Calculated properties

NaCl-type AsSc, +2% isotropic strain within the (001) plane; PBEsol; ab-plane electron-phonon resistivity at room temperature: 17.39 uOhm cm; c-axis electron-phonon resistivity at room temperature: 14.77 uOhm cm; EPC constant λ: 0.124; electron mean free path at room temperature: 25.45 nm; vs experiment: unstrained AsSc (Fm-3m): resistivity = 219 μΩ cm (powder, 300 K, four-lead)
rock-salt TiC [Fm-3m], -1.5% uniaxial strain along [111]; r2SCAN; ab-plane electron-phonon resistivity at room temperature: 12.04 uOhm cm; c-axis electron-phonon resistivity at room temperature: 10.89 uOhm cm; EPC constant λ: 0.208; electron mean free path at room temperature: 23.06 nm; vs experiment: unstrained TiC (Fm-3m): resistivity = 68.2 μΩ cm; unstrained TiC (NaCl type, Fm-3m): resistivity = 52 μΩ cm (298 K)
In2Ni3S2 shandite; PBEsol; ab-plane electron-phonon resistivity at room temperature: 27.32 uOhm cm; c-axis electron-phonon resistivity at room temperature: 51.08 uOhm cm; EPC constant λ: 0.263; electron mean free path at room temperature: 6.846 nm
InAuPdSb [P3m1], on the lattice of InAuCuSb; PBEsol; ab-plane electron-phonon resistivity at room temperature: 12.49 uOhm cm; c-axis electron-phonon resistivity at room temperature: 29.39 uOhm cm; EPC constant λ: 0.488; electron mean free path at room temperature: 8.278 nm
HfN4NbTi2 [P-6m2], lattice parameters set to HfZr2NbN4 values; PBEsol; ab-plane electron-phonon resistivity at room temperature: 175.8 uOhm cm; c-axis electron-phonon resistivity at room temperature: 31.24 uOhm cm; EPC constant λ: 0.839; electron mean free path at room temperature: 2.281 nm
AlB2-type TiB2 [P6/mmm], -3% biaxial strain in the (0001) plane; r2SCAN; ab-plane electron-phonon resistivity at room temperature: 4.705 uOhm cm; c-axis electron-phonon resistivity at room temperature: 5.652 uOhm cm; EPC constant λ: 0.103; electron mean free path at room temperature: 47.11 nm; vs experiment: unstrained TiB2 (C32 hexagonal, P6/mmm): resistivity = 9 μΩ cm; unstrained TiB2 (P6/mmm): resistivity = 6.5 μΩ cm (single crystal, along c, 293 K)
BaNi2P2 [I4/mmm]; PBEsol; ab-plane electron-phonon resistivity at room temperature: 24.77 uOhm cm; c-axis electron-phonon resistivity at room temperature: 49.28 uOhm cm; EPC constant λ: 0.610; electron mean free path at room temperature: 3.703 nm
hexagonal CW, +2% isotropic strain within the (0001) plane; r2SCAN; ab-plane electron-phonon resistivity at room temperature: 13.53 uOhm cm; c-axis electron-phonon resistivity at room temperature: 18.78 uOhm cm; EPC constant λ: 0.168; electron mean free path at room temperature: 20.85 nm; vs experiment: unstrained CW (CW type, P-6m2): resistivity = 19.2 μΩ cm; unstrained CW (δ-CW, hexagonal, P-6m2): resistivity = 20 μΩ cm
NaTl-type GaLi, -1% isotropic strain within the (001) plane; PBEsol (remark: doubtful); ab-plane electron-phonon resistivity at room temperature: 36.75 uOhm cm; c-axis electron-phonon resistivity at room temperature: 33.67 uOhm cm; EPC constant λ: 0.288; electron mean free path at room temperature: 19.86 nm
AgLi [I41/amd]; PBEsol; ab-plane electron-phonon resistivity at room temperature: 7.377 uOhm cm; c-axis electron-phonon resistivity at room temperature: 4.591 uOhm cm; EPC constant λ: 0.254; electron mean free path at room temperature: 17.99 nm
hexagonal close-packed Li; r2SCAN; ab-plane electron-phonon resistivity at room temperature: 9.257 uOhm cm; c-axis electron-phonon resistivity at room temperature: 8.764 uOhm cm; EPC constant λ: 0.363; electron mean free path at room temperature: 11.69 nm; vs experiment: Li (Im-3m): resistivity = 9.3 μΩ cm (293 K), resistivity = 8.47 μΩ cm (273 K); Li (phase not stated): electron–phonon coupling constant = 0.25 (point-contact (transport-like) lambda, free-electron model, point-contact spectroscopy)
NiAs-type IrSn, +0.8% isotropic strain within the (0001) plane; PBEsol; ab-plane electron-phonon resistivity at room temperature: 7.868 uOhm cm; c-axis electron-phonon resistivity at room temperature: 16.81 uOhm cm; EPC constant λ: 0.317; electron mean free path at room temperature: 12.11 nm